Simulation summary

* CdI2-type MgI2: r2SCAN-L formation energy -1.16 eV per atom [lab value: formation enthalpy -86 kcal/mol, or -1.24 eV/atom (298 K)]
* intermetallic HfTa4Re5 in P4/mmm, (111) surface plane: r2SCAN surface energy 3.47 J/m²
* TlNpBr4 (thallium neptunium bromide) in C2/c: r2SCAN+rVV10 shifted to the HSE06 gap refractive index at 589 nm (at 14° from c) 1.95, refractive index at 589 nm (at 39° from a) 2.05, refractive index at 589 nm (along b) 2.08
* PrTm3S6 (praseodymium thulium sulfide) in P2_1/m: r2SCAN strongest infrared line 189 cm-1, strongest infrared line's intensity 1194 km/mol, total infrared intensity 4809 km/mol, highest polar longitudinal frequency 352 cm-1
* ZnFeGaO4 (zinc iron gallium oxide) in Imma, T = 300 K: r2SCAN+U frequency below which heat is carried (50%) 67 cm-1, frequency below which heat is carried (90%) 152 cm-1
* Y3Ag8 in C2/m: r2SCAN formation energy -0.21 eV per atom
* Sr3CuSb2O9 in C2/m: r2SCAN+U largest spin moment within a sphere 0.75 μB
* Ta3Nb3As3Sb2P in C2, -2.25% (001) biaxial strain, out-of-plane dimension fixed: PBEsol lowest optical phonon at the zone centre (negative if imaginary) 85.22 cm⁻¹
* Y4TiSi2O9F6 in Cmcm: r2SCAN highest phonon frequency 1005 cm-1, highest longitudinal phonon frequency at gamma 1001 cm-1, mean phonon frequency 380 cm-1, Debye temperature of the mean phonon frequency 730 K, widest phonon gap 79 cm-1, zero point energy 70.7 meV/atom
* KNiAsO4 in R-3: HSE06 sizes of the largest moments within atomic spheres (Ni) 1.73 μB [lab value: ordered moment 1.8 μB (for Ni, neutron powder diffraction)]
* Mg2Al2Po5 in P-3m1: r2SCAN+rVV10 elastic constant (C11) 61.6 GPa, elastic constant (C12) 25.8 GPa, elastic constant (C13) 13.4 GPa, elastic constant (C33) 46.3 GPa, elastic constant (C44) 11.0 GPa, elastic constant (C14) 1.4 GPa
* Ir(111)/Ti-ended PbTiO3(100): r2SCAN+rVV10 with HSE06 band edges electron barrier 0.965 eV